Simulation summary

With DFT (PBEsol), we obtain for Ag2SiS3 in Cc a ΔHf of -0.38 eV atom⁻¹.
Calculations on K3DyY2Se6 in C2/m with r2SCAN+rVV10 (remark: 4f levels left out) yield a theoretical E_gap of 2.27 eV.
Calculations on the pyrite-type PdAs2(110)/t-HfO2(100) interface with r2SCAN+rVV10 (remark: this method failed a lab check: work of separation) yield a work of separation of 0.784 J/m^2.
Calculations on a Mg-on-Ga substitution in ordered Ga0.2Al0.8Sb in Imm2 with DD-RSH-CAM yield a charge-state transition level (0/-1) referenced to the VBM of 0.03 eV and a charge-state transition level (0/-1) under the CBM of 1.61 eV.
With DFT (r2SCAN), we obtain for the (10-1) facet of CuAuSe4 in P2_1/m (top layer Se, then 2 Se) a surface energy σ of 0.20 J/m^2.
With r2SCAN+U+rVV10, we obtain for Cs3RbCr2Br9 in P-3m1 an effective mass of electrons in the (001) plane of 0.92 mₑ and an electron effective mass along c of 1.5 mₑ.
Calculations on interstitial H in Sc6TeO12 in R-3 with DD-RSH-CAM yield a charge-state transition level (+1/-1) referenced to the VBM of 4.77 eV and a charge-state transition level (+1/-1) under the CBM of 1.91 eV.
Calculations on Be2Zn2CdSSe4 in Imm2 with PET-OMat-S (machine-learned potential) yield a volume of 21.4 A^3/atom.
Calculations on Zn2GeSe4 in I-4 with DFT (r2SCAN) yield a shear modulus G of 26.7 GPa, a Young's modulus (Y) of 66.9 GPa, a Poisson ratio of 0.25, a ρ_calc of 5.15 g/cm3, a bulk modulus (K) of 44.5 GPa and a universal anisotropic index of 0.90.
Calculations on CaNiRhGe2 in I-4m2 with DFT (r2SCAN) (remark: metallic, and in good metals electrons carry most of the heat) yield a ratio of bulk to shear moduli (K/G) of 2.17, a longitudinal wave speed cL of 4.96 km s⁻¹, a transverse speed of sound of 2.65 km s⁻¹, an average sound speed v_avg of 2.96 km s⁻¹, a characteristic Debye temperature Θ of 342 K and a minimum lattice thermal conductivity of 0.86 W/(m K).
Calculations on Ba4SrMo3O12 in Immm with r2SCAN+U yield a volume of 14.7 A^3/atom.
Calculations on N in Cmcm (at 3 GPa) with DFT (r2SCAN) yield a theoretical E_gap of 7.15 eV. In the lab, N2 (Pa-3) shows an optical gap of 8.5 eV (film, 6 K, VUV absorption).
With DFT (r2SCAN), we obtain for Lu2FeAl4Ge2 in I4/mmm a magnitude of the Ge quadrupole coupling constant of 11.3 MHz and a Ge NQR frequency ν_NQR (highest line) of 1.89 MHz.
Calculations on K3BiO3 in I-43m with DFT (r2SCAN) yield an electron Fröhlich parameter αe of 5.08, an Eb (electron polaron) of 203 meV, a polaron effective mass m*p (electron) of 7.9 mₑ and an average energy of the polar longitudinal-optic modes of 37 meV.
With r2SCAN shifted to the HSE06 gap, we obtain for TiO2 in Pnma a refractive index extrapolated to infinite wavelength of 1.92, a high-frequency dielectric constant of 3.68, an index of refraction n for 589 nm light of 1.98, a birefringence Δn at long wavelengths of 0.043, a birefringence at a wavelength of 589 nm of 0.047 and an Abbe no. of 23. As measured, TiO2 (phase not stated) has a refractive index of 2.6 (at 1060 nm, 298 K) and a size of the birefringence of 0.287 (single crystal). As measured, TiO2 (rutile, P42/mnm) has an electronic permittivity of 7.
Calculations on Cs2Li4Br5Cl in I-42m (at 1 GPa) with DFT (r2SCAN) yield a frequency of the lowest Γ-point optical mode (negative values denote imaginary frequencies) of 53.14 1/cm.
Calculations on Cs3HgH5 in I4/mcm with r2SCAN shifted to the HSE06 gap yield a refractive index extrapolated to infinite wavelength of 1.80, a high-frequency dielectric constant of 3.25, an index of refraction n for 589 nm light of 1.86, a birefringence Δn at long wavelengths of 0.026, a birefringence at a wavelength of 589 nm of 0.031 and an Abbe no. of 19.
Calculations on Mg2SnSiP4 in I-4 with a thermal average over PBEsol's bands (fitted to HSE06's, with spin-orbit coupling) yield a HSE06 conductivity effective mass of electrons of 0.463 mₑ.
Calculations on holes in Ca4MgS5 in Immm with r2SCAN + SOC yield a Seebeck coefficient at 900 K and a carrier concentration of 1e+18 cm⁻³ of 707 μV/K, a Seebeck coefficient at 900 K and a carrier concentration of 1e+19 cm⁻³ of 509 μV/K, a Seebeck coefficient at 900 K and a carrier concentration of 1e+20 cm⁻³ of 315 μV/K and a Seebeck coefficient at 900 K and a carrier concentration of 1e+21 cm⁻³ of 139 μV/K.
Calculations on CsKGeSeS2 in C2/m with r2SCAN+rVV10 yield a mh* along b of 1.7 mₑ, a hole effective mass perpendicular to the ab plane of 1.7 mₑ and a hole effective mass along [100] of 9.3 mₑ.
Calculations on Ti6Co2Pt in Immm with DFT (r2SCAN) yield a ρλ along the worst axis of 41.8 ×10⁻¹⁶ Ω m².
With r2SCAN+rVV10, we obtain for Rb3Na3MgBr8 in R-3m an avg. Bader charge (Rb) of 0.83 e, an avg. Bader charge (Na) of 0.88 e, an avg. Bader charge (Mg) of 1.72 e and an avg. Bader charge (Br) of -0.86 e.
With PBEsol + SOC, we obtain for half-Heusler MgNiSb in F-43m a phonon energy at which the cumulative resistivity at 77 K reaches 50% of its total of 16 meV.
With DFT (r2SCAN), we obtain for Ti2Ir2Au in P4/mbm a position of the reflectivity dip of 460 nm and a reflectance at the dip of 50 %.